Simulation summary

* Zn4AlPS4 (Imm2, No. 44): r²SCAN, averaged at 300 K ⟨m_h*⟩ 0.55 m₀
* Cs3Mn2GeCl9 (R3m, No. 160): r²SCAN+rVV10, averaged at 300 K ⟨m_h*⟩ 9.20 m₀
* ZnBe2I4Br2 (Ibam, No. 72): r²SCAN+rVV10, averaged at 300 K ⟨m_h*⟩ 1.66 m₀
* TlAlSe2 (I4/mcm, No. 140): r²SCAN+rVV10, averaged at 300 K ⟨m_h*⟩ 0.57 m₀
* KAg3S2 (P-3m1, No. 164): r²SCAN+rVV10, averaged at 300 K ⟨m_h*⟩ 0.66 m₀
* delafossite CuGaO2: r²SCAN, averaged at 300 K ⟨m_h*⟩ 2.097 m₀
* SiTeSe (I212121, No. 24): r²SCAN+rVV10, averaged at 300 K ⟨m_h*⟩ 1.00 m₀
* NbO2Cl (P21/m, No. 11): a calculation of effective masses (r²SCAN on HSE06+D3's structure, without spin-orbit coupling) ⟨m_h*⟩ 4.58 m₀, conduction-band density of states effective mass 1.06 m₀, minimum directional electron effective mass 0.54 m₀, largest principal value of the conduction-band effective mass tensor 5.80 m₀, interband spacing to the next-higher band at the electron band edge 0.31 eV, density of states effective mass of holes m_dh 9.23 m₀
* chalcopyrite CuInS2 (I-42d, No. 122): a calculation of effective masses (r²SCAN on HSE06's structure, without spin-orbit coupling) ⟨m_h*⟩ 1.04 m₀, conduction-band density of states effective mass 0.10 m₀, minimum directional electron effective mass 0.11 m₀, largest principal value of the conduction-band effective mass tensor 0.11 m₀, interband spacing to the next-higher band at the electron band edge 1.95 eV, density of states effective mass of holes m_dh 1.71 m₀; vs lab value: hole mass = 1.3 m_e (roquesite, Hall effect), electron mass = 0.16 m_e
* Rb2O2 (Immm): r²SCAN, averaged at 300 K ⟨m_h*⟩ 2.99 m₀
* Cd2SeCl2 (P-3m1, No. 164): r²SCAN+D4, averaged at 300 K ⟨m_h*⟩ 1.31 m₀
* MgIn2GeO6 (R3, No. 146): r²SCAN, averaged at 300 K ⟨m_h*⟩ 3.98 m₀